Computed values

F3 Mn1 (C2/c) by spin-polarised G0W0@HSE06 -> height of the lowest empty d state above the conduction band bottom from one-shot GW on top of HSE06 0.00 eV
NaCl-type CsH by PBE+D4 -> average electron effective mass 0.45 m0
rock-salt BaSe, (001) in-plane biaxial strain of +1.5% by MS2 -> volume 37.3 Å3/atom; vs experiment: unstrained BaSe (Fm-3m): volume = 35.94 Å³/atom (diffraction)
B2 H8 Sn1 (C2) by r²SCAN+rVV10 -> net spin moment 0.00 Bohr magnetons per atom